Simulation summary

| compound | symmetry | system | measured | functional | remark | result |
|---|---|---|---|---|---|---|
| AsI3 | R-3 | - | - | HSE06 | - | calculated least direct gap 3.20 eV |
| TlCu3Se2 | C2/m | - | - | r2SCAN + spin-orbit coupling | The undoped crystal's own electrons and holes change the coefficient by 10 μV/K or more up to 10¹⁹ per cm³ at 300 K, up to 10²⁰ at 600 K and up to 10²⁰ at 900 K, and the second set's often at heavier doping and lower temperature too. Those values, of which some even have their sign reversed, hang on the gap, and on giving electrons and holes the same relaxation time. r2SCAN usually makes a gap too narrow. HSE06 gives these bands a gap of 0.62 eV | undoped conductivity over relaxation time (best conducting, 300 K) 0.23 ×10¹⁸ per Ω m s; undoped conductivity over relaxation time (best conducting, 600 K) 2.9 ×10¹⁸ per Ω m s; undoped conductivity over relaxation time (best conducting, 900 K) 8.3 ×10¹⁸ per Ω m s; undoped conductivity over relaxation time (second, 300 K) 0.12 ×10¹⁸ per Ω m s; undoped conductivity over relaxation time (second, 600 K) 1.6 ×10¹⁸ per Ω m s; undoped conductivity over relaxation time (second, 900 K) 4.9 ×10¹⁸ per Ω m s |
| MoCs2OBr5 | No. 107 | +1.5% (001) biaxial strain | - | PBEsol | - | volume 33 Å³ per atom |
| NbLiO3 | No. 99 | - | NbLiO3 (trigonal, R3c): bulk modulus = 114.9 GPa (single crystal, 293 K, Hill average of single-crystal constants, adiabatic, resonance) | r2SCAN | - | gap slope with pressure -18.4 meV/GPa; calculated gap slope with log volume 1.93 eV; calculated least direct gap slope with log volume 0.18 eV; hydrostatic bulk modulus 104 GPa |
| In3Au2Ti3 | No. 189 | - | - | r2SCAN | - | unscreened plasma energy of free electrons 2.70 eV; lowest plasmon 12.70 eV; sunlight absorbed by an opaque piece 44 %; daylight through a 10 nm film 23 %; mean interband ε2 from 800 to 2500 nm 41 |
| Sr2HgAsSb | Cmc21 | (100) surface, 6.9 Å film | - | PBEsol | - | surface energy 0.7 J/m² |
| WV3 | No. 71 | - | - | r2SCAN | - | plasma frequency 6.46 eV; rms Fermi velocity 4.16 ×10⁵ m/s; resistivity times mean free path 5.36 ×10⁻¹⁶ Ω m²; lowest plasma frequency 5.47 eV; highest plasma frequency 7.34 eV; resistivity times mean free path along best axis 4.12 ×10⁻¹⁶ Ω m² |
| ScIr3Si7 | R-3c | electrons | - | r2SCAN + spin-orbit coupling | The undoped crystal's own electrons and holes change the coefficient by 10 μV/K or more up to 10²⁰ per cm³ at 300 K, up to 10²¹ at 600 K and up to 10²¹ at 900 K, and the second set's often at heavier doping and lower temperature too. Those values hang on the overlap, and on giving electrons and holes the same relaxation time. HSE06 gives these bands no gap | Seebeck coefficient at 300 K (doping 1e+18 per cm³) -41 μV/K; Seebeck coefficient at 300 K (doping 1e+19 per cm³) -43 μV/K; Seebeck coefficient at 300 K (doping 1e+20 per cm³) -52 μV/K; Seebeck coefficient at 300 K (doping 1e+21 per cm³) -38 μV/K |
| NiC2N2H4S4 | P21/c | - | - | r2SCAN+rVV10 | - | energy of formation -0.1 eV per atom |
| Co2ScSi2 | No. 139 | - | - | r2SCAN | - | volume 13 Å³ per atom |
| RhNi4Ti | No. 191 | - | - | r2SCAN | - | absorption of a small sphere in water (400 to 700 nm) 8.7 μm²/μm³; absorption of a small sphere in water (700 to 1350 nm) 2.6 μm²/μm³ |
| Al2Se3O9 | No. 176 | temperature: 300 K | - | r2SCAN | - | lattice thermal conductivity (a) 3.1 W/(m K); lattice thermal conductivity (b) 3.1 W/(m K); lattice thermal conductivity (c) 12 W/(m K) |
| Ga2AuSc2 | No. 127 | (1 1 0) slab, outermost layer Sc2Ga2, subsurface Ga | - | r2SCAN | - | work function 4.0 eV |
| Ag2S | No. 63 | - | - | r2SCAN + spin-orbit coupling | - | undoped conductivity over relaxation time (a, 900 K) 0.0022 ×10¹⁸ per Ω m s; undoped conductivity over relaxation time (b, 900 K) 0.0017 ×10¹⁸ per Ω m s; undoped conductivity over relaxation time (c, 900 K) 0.00091 ×10¹⁸ per Ω m s |
| ZrPu3Na4S8 | No. 166 | - | - | r2SCAN | - | states at the Fermi level per eV per atom of its element (Pu 6d) 0.29; states at the Fermi level per eV per atom of its element (Pu 5f) 1.88; states at the Fermi level per eV per atom of its element (Zr 4d) 0.96; states at the Fermi level per eV per atom of its element (S 3p) 0.049 |
| Sc2Co2Ca5O12 | No. 5 | - | - | r2SCAN+U | - | electron mass (along b) 24 m_e; electron mass (at 19° from the normal to the bc plane) 30 m_e |
| La3TlO6 | No. 36 | - | - | r2SCAN | - | mean Bader basin volume (Tl) 19.8 Å³; mean Bader basin volume (La) 18.8 Å³; mean Bader basin volume (O) 15.1 Å³ |
| NaCl-type SrO | - | - | density = 5.1 g/cm³ (rock-salt), cohesive energy = 5.18 eV per atom (with the zero-point motion left in, extrapolated to 0 K, from enthalpies of formation and atomisation) | r2SCAN | - | density 5.01 g/cm³; energy above competing phases -830 meV/atom; cohesive energy 5.29 eV/atom |
| MoUSi | No. 62 | (1 0 1) slab | - | r2SCAN | - | surface energy 1.9 J/m² |
| V2Ca4O9 | No. 165 | positive charge carriers (holes) | - | r2SCAN + spin-orbit coupling | The holes are so heavy that they may hop rather than move in bands, which the calculation assumes | Seebeck coefficient at 600 K (doping 1e+18 per cm³) 836 μV/K; Seebeck coefficient at 600 K (doping 1e+19 per cm³) 637 μV/K; Seebeck coefficient at 600 K (doping 1e+20 per cm³) 438 μV/K; Seebeck coefficient at 600 K (doping 1e+21 per cm³) 236 μV/K |
| Ni5CoSi6 | No. 25 | - | - | LDA | - | calculated band gap 0.0 eV |
| Gd5Si3 | No. 193 | - | - | r2SCAN+rVV10 | - | energy of formation -0.7 eV per atom |
| HgCu2GeTe2Se2 | No. 42 | - | - | r2SCAN+rVV10 | - | bulk over shear modulus 2.68; longitudinal sound speed 3.66 km/s; transverse sound speed 1.82 km/s; mean sound speed 2.05 km/s; Debye temperature 207 K; minimum lattice thermal conductivity 0.47 W/(m K) |
| In3AsSb2 | No. 164 | +1.6% uniaxial deformation along [0001] | - | PET-OMAD-S (machine-learned potential) | - | volume 26 Å³ per atom |